| compound | symmetry | system | experimental value | theory | result |
|---|---|---|---|---|---|
| ThRhP | I41md | - | - | linear response in PBEsol | EPC constant λ 0.82 |
| LiIS3 | P6_3, hexagonal | - | - | PBEsol+D3 | E_form -0.38 eV atom⁻¹ |
| CsAu | P-62m | - | CsAu (Pm-3m): volume = 38.71 Å³/atom (diffraction) | r²SCAN | atomic volume 42.4 Å^3/atom |
| zinc-blende AlAs | F-43m | - | electron mass = 0.71 m_e (low temperature) | GGA-PBEsol | electron band mass 0.31 m_0 |
| CsLiPt | P63/mmc | - | - | HSE | calculated smallest direct gap 1.23 eV |
| wurtzite ZnTe | P63mc | at 4.5 GPa | ZnTe (F-43m): Young's modulus = 61 GPa (literature aggregate value); ZnTe (F-43m) at ambient pressure: shear modulus = 23.5 GPa; ZnTe (zincblende, F-43m) at ambient pressure: hole mass = 0.68 m_e (300 K) | GGA-PBEsol | hole effective mass (harmonic mean over directions) 0.248 m_0; Voigt–Reuss–Hill shear modulus 23.40 GPa; modulus of elasticity (Hill average) 63.17 GPa; C11 103.7 GPa; C12 57.70 GPa |
| Ba2YVO6 | Fm-3m, cubic | - | - | r²SCAN | ρ_calc 6.03 g/cm^3; signed distance to the hull of all other phases (positive above) 99 meV per atom; cohesive energy per atom 6.19 eV atom⁻¹ |
| Mg2Zn3SeS4 | I-4m2, tetragonal | - | - | HSE | calculated smallest direct gap 3.53 eV |
| CsVN2 | Fd-3m, cubic | - | - | HSE | calculated smallest direct gap 1.30 eV |
| Heusler Co2HfSn | Fm-3m | - | density = 11.56 g/cm³ (AlCu2Mn type, X-ray density) | r²SCAN | ρ_calc 11.45 g/cm^3; signed distance to the hull of all other phases (positive above) -61 meV per atom; cohesive energy per atom 5.16 eV atom⁻¹; D(E_F) 0.18 per eV per atom |
| uranyl metaborate | Fmm2, orthorhombic | - | - | r2SCAN+rVV10 | magnetic moment per atom 0.00 Bohr magnetons per atom |
| Ta3WMoC4 | R3m, rhombohedral | - | - | r²SCAN | atomic volume 11.6 Å^3/atom |